First-principles data

CuAuIn2S4 in Fmm2 | r2SCAN meta-GGA | energy above hull 51 meV/atom | cohesive energy 3.53 eV/atom | density 5.62 g/cm³ | formation energy with spin-orbit coupling -0.530 eV/atom
C20H12FeN8Pd in P-1, (001) slab, top layer C2N2, then FePd, from the bulk band edges | r2SCAN+rVV10 | surface electron affinity 4.02 eV
GePN3 in P21 | r2SCAN meta-GGA | largest Pockels coefficient 1.72 pm/V | largest n3r 15.1 pm/V | largest n3r over the permittivity along the field 1.76 pm/V
L12 TaRh3, -3.6% uniaxial strain along [110], other dimensions held | GGA-PBEsol | density of states within about 0.2 eV of the Fermi level 0.496 states/eV per atom | mean Fermi velocity 5.576 10⁵ m/s | energy relative to the unstrained cell 36.07 meV/atom | uniaxial stress, positive in tension -23.51 GPa
BaPd2Cu3 in P6/mmm | r2SCAN meta-GGA | mean Bader charge (Ba) 1.23 e | mean Bader charge (Pd) -0.53 e | mean Bader charge (Cu) -0.05 e
LaB2O4Cl in P-1 | r2SCAN meta-GGA | energy above hull 0.0 meV/atom | cohesive energy 6.58 eV/atom | density 3.98 g/cm³
V2O5 in C2/m | GW (G0W0@r2SCAN) | computed least direct gap 3.42 eV | quasiparticle weight at valence top 0.71 | quasiparticle weight at conduction bottom 0.71; vs measured: V2O5 (Pmmn): smallest direct gap 2.3 eV (powder, diffuse reflectance)
cubic Li3Sb(100) with a cubic Ag(100) overlayer, lattice match 3 | r2SCAN+rVV10 (remark: this method failed a lab check: work of separation) | work of separation 1.17 J/m²
ZrNb3C3 in R3m, point defect Hf_Zr, 1 in 4 | GGA-PBEsol | substitution energy -0.05 eV
Ca5YbO6 in C2/m | r2SCAN meta-GGA | permittivity at 633 nm (ε1) 3.2 | permittivity at 633 nm (ε2) 0.96
AlPO4 in I-4 | r2SCAN meta-GGA | net magnetic moment 0.00 μB/atom
orthorhombic RuTe2, hole carriers | r2SCAN+SOC (remark: The undoped crystal's own electrons and holes change the coefficient by 10 μV/K or more up to 10¹⁸ per cm³ at 600 K and up to 10¹⁹ at 900 K, and the second set's often at heavier doping and lower temperature too. Those values hang on the gap, and on giving electrons and holes the same relaxation time. r2SCAN usually makes a gap too narrow. HSE06 gives these bands a gap of 0.97 eV) | highest power factor over relaxation time (with a coefficient of at least 100 microvolt per K, 600 K) 14 ×10¹⁰ W/(m K² s)
CaCu5In in I-4m2 | r2SCAN meta-GGA | volume 15.6 Å³/atom
orthorhombic Si2CN4(100) with a hexagonal V2AlC(0001) overlayer | r2SCAN+rVV10 | shortest distance across 2.09 Å | interface dipole 0.49 eV
LaRhIrAl5 in Imm2 | r2SCAN meta-GGA | reflectance (450 nm) 50 % | reflectance (550 nm) 51 % | reflectance (633 nm) 55 % | reflectance (650 nm) 56 %
MnCo3Ga2 in Cmmm | PBEsol+DMFT | computed band gap 0.00 eV
BaSrAg2Te2F2 in P4mm | r2SCAN meta-GGA | mean phonon frequency (Ag) 65 cm-1 | mean phonon frequency (Ba) 96 cm-1 | mean phonon frequency (Sr) 109 cm-1 | mean phonon frequency (Te) 98 cm-1 | mean phonon frequency (F) 217 cm-1
CCl3F3Sn in C2/m | HSE06+BSE | binding energy of the lowest direct exciton 2.289 eV | energy of the lowest bright exciton 3.186 eV | refractive index at 589 nm with excitons 1.728
VMn2Fe in F-43m | r2SCAN meta-GGA | elastic constant (C11) 92.7 GPa | elastic constant (C12) 71.8 GPa | elastic constant (C44) 78.6 GPa
Ba5Al5Ge in P-6m2 | r2SCAN meta-GGA | reflectance (450 nm) 49 % | reflectance (550 nm) 50 % | reflectance (633 nm) 51 % | reflectance (650 nm) 51 %
La2Zn7Sn in P-4m2 | r2SCAN meta-GGA | width of hyperbolic range 0.00 eV | mean interband ε2 from 800 to 2500 nm 32
Rb2MnCl5 in I4mm | r2SCAN+U+rVV10 | energy above hull 34 meV/atom | density 2.82 g/cm³
ZnPt3O6 in Cmmm, at 300 K | r2SCAN meta-GGA | lattice thermal conductivity 22 W/(m K) | isotopically pure lattice thermal conductivity 22 W/(m K) | lattice thermal conductivity in 100 nm grains 11 W/(m K) | lattice thermal diffusivity 8.0 mm²/s | isochoric heat capacity 2.71 MJ/(m³ K) | heat capacity weighted anharmonic linewidth percent of frequency 1.2
Fr3TiF6 in Immm | r2SCAN+U | electron mass (along c) 0.93 m_e | electron mass (along b) 0.94 m_e | electron mass (along a) 0.95 m_e